{"compound": "rhombohedral ZnInAsTe", "space_group": "R3m", "method": "GW (G₀W₀@r2SCAN)", "theoretical min. direct gap [eV]": 1.12, "VBM quasiparticle weight Z": 0.76, "quasiparticle residue at the bottom of the conduction band": 0.78, "theoretical SOC-corrected band gap [eV]": 0.94, "theoretical E_g^dir (with SOC) [eV]": 0.94}
{"compound": "α-silver gallate", "space_group": "R-3m", "method": "HSE", "theoretical min. direct gap [eV]": 3.45, "theoretical SOC-corrected band gap [eV]": 2.02, "volumetric mass density [g/cc]": 7.23, "decomposition energy (negative if stable) [meV per atom]": -36, "observed": "band gap 2.5 eV (3-layer polytype, powder, diffuse reflectance); AgGaO2 (Pna21): band gap 2.2 eV (powder)"}
{"compound": "triclinic C24H16N2", "space_group": "P-1", "method": "HSE", "theoretical min. direct gap [eV]": 2.24, "theoretical SOC-corrected band gap [eV]": 2.24}
{"compound": "rhombohedral strontium metagermanate", "space_group": "R-3", "method": "HSE", "theoretical min. direct gap [eV]": 5.66, "observed": "SrGeO3 (cubic perovskite, Pm-3m): smallest direct gap 3.5 eV"}
{"compound": "trigonal KNaPuCl6", "space_group": "P-31c", "method": "r2SCAN+rVV10", "theoretical min. direct gap [eV]": 1.24}
{"compound": "triclinic C40H24S2", "space_group": "P-1", "method": "r2SCAN+rVV10", "theoretical min. direct gap [eV]": 0.91, "observed": "C40H24S2 (P-1): optical gap 1.81 eV (film, UV-vis absorption onset)"}
{"compound": "tetragonal AgAuIn2Te4", "space_group": "P-42m", "method": "r²SCAN", "theoretical min. direct gap [eV]": 0.75}
{"compound": "monoclinic AgAu2F8", "space_group": "C2", "method": "HSE", "theoretical min. direct gap [eV]": 1.44}
{"compound": "monoclinic cupric fluoride", "space_group": "C2/m", "method": "r2SCAN+U", "theoretical min. direct gap [eV]": 3.02}
{"compound": "orthorhombic Te2SO7", "space_group": "Pmn21", "method": "GW (G₀W₀@r2SCAN)", "theoretical min. direct gap [eV]": 5.86, "VBM quasiparticle weight Z": 0.78, "quasiparticle residue at the bottom of the conduction band": 0.82, "theoretical SOC-corrected band gap [eV]": 5.60, "theoretical E_g^dir (with SOC) [eV]": 5.72}
{"compound": "trigonal Cs3AgCo2Cl8", "space_group": "P-3m1", "method": "HSE", "theoretical min. direct gap [eV]": 4.11}
{"compound": "tetragonal AgCuZnSnTe4", "space_group": "I-4", "method": "HSE", "theoretical min. direct gap [eV]": 0.44, "theoretical SOC-corrected band gap [eV]": 0.20, "theoretical E_g^dir (with SOC) [eV]": 0.20}
{"compound": "Bi4SiTe7", "space_group": "P-3m1", "method": "HSE", "theoretical min. direct gap [eV]": 0.93, "theoretical SOC-corrected band gap [eV]": 0.00}
{"compound": "orthorhombic CdAl2SiN4", "space_group": "Pnma", "method": "HSE", "theoretical min. direct gap [eV]": 3.97, "theoretical SOC-corrected band gap [eV]": 3.89}
{"compound": "tetragonal BaAg2S2", "space_group": "I4/mmm", "method": "HSE", "theoretical min. direct gap [eV]": 2.02, "theoretical SOC-corrected band gap [eV]": 1.91}
{"compound": "rhombohedral AgNbBr6", "space_group": "R-3", "method": "r2SCAN+rVV10", "theoretical min. direct gap [eV]": 1.25}
{"compound": "tetragonal Sr2Ca2Bi2O", "space_group": "I4/mmm", "method": "HSE", "theoretical min. direct gap [eV]": 1.46, "theoretical SOC-corrected band gap [eV]": 0.75, "theoretical E_g^dir (with SOC) [eV]": 0.89}
{"compound": "NaGeWO5", "space_group": "C2/c", "method": "HSE", "theoretical min. direct gap [eV]": 1.38}
{"compound": "ZnAlAsS", "space_group": "R3m", "method": "r2SCANh", "theoretical min. direct gap [eV]": 2.38, "theoretical SOC-corrected band gap [eV]": 2.29, "volumetric mass density [g/cc]": 3.90, "decomposition energy (negative if stable) [meV per atom]": 3}
{"compound": "monoclinic RbTl2PaCl8", "space_group": "P2/m", "method": "HSE", "theoretical min. direct gap [eV]": 2.43, "theoretical SOC-corrected band gap [eV]": 2.28, "theoretical E_g^dir (with SOC) [eV]": 2.30}
{"compound": "monoclinic KYbSiS4", "space_group": "P21", "method": "r²SCAN", "theoretical min. direct gap [eV]": 0.26, "theoretical SOC-corrected band gap [eV]": 0.26, "observed": "KYbSiS4 (monoclinic): band gap 2.34 eV (single crystal)"}
{"compound": "orthorhombic RbLiTiO3", "space_group": "Cmcm", "method": "HSE", "theoretical min. direct gap [eV]": 5.21, "theoretical SOC-corrected band gap [eV]": 5.13}
{"compound": "Cs2PbCdF6", "space_group": "Fm-3m", "method": "HSE", "theoretical min. direct gap [eV]": 5.98, "theoretical SOC-corrected band gap [eV]": 4.92, "theoretical E_g^dir (with SOC) [eV]": 5.60}
{"compound": "half-Heusler yttrium platinum antimonide", "method": "HSE", "theoretical min. direct gap [eV]": 0.79, "theoretical SOC-corrected band gap [eV]": 0.57, "theoretical E_g^dir (with SOC) [eV]": 0.57, "observed": "band gap 0.16 eV (high-temperature resistivity)"}
{"compound": "orthorhombic SrPtSe2", "space_group": "Immm", "method": "r²SCAN", "theoretical min. direct gap [eV]": 1.12}
{"compound": "tetragonal MgCdZn2O4", "space_group": "I-42m", "method": "HSE", "theoretical min. direct gap [eV]": 2.48, "theoretical SOC-corrected band gap [eV]": 2.48}
{"compound": "NaVWO6", "space_group": "Cm", "method": "r²SCAN", "theoretical min. direct gap [eV]": 3.26, "theoretical SOC-corrected band gap [eV]": 3.24}
{"compound": "NdBiO2Cl2", "space_group": "P4/nmm", "method": "HSE", "remark": "4f levels left out", "theoretical min. direct gap [eV]": 4.38}
{"compound": "LaTaN2S", "space_group": "P4mm", "method": "HSE", "theoretical min. direct gap [eV]": 1.62, "theoretical SOC-corrected band gap [eV]": 1.60, "theoretical E_g^dir (with SOC) [eV]": 1.60}
{"compound": "monoclinic rhenium(VI) oxytetrafluoride", "space_group": "C2/c", "method": "HSE", "theoretical min. direct gap [eV]": 3.07}
{"compound": "rhombohedral FeRhO2(OH)2", "space_group": "R3m", "method": "HSE", "theoretical min. direct gap [eV]": 2.47}
{"compound": "cubic Co5MnS8", "space_group": "F-43m", "method": "HSE", "theoretical min. direct gap [eV]": 2.02}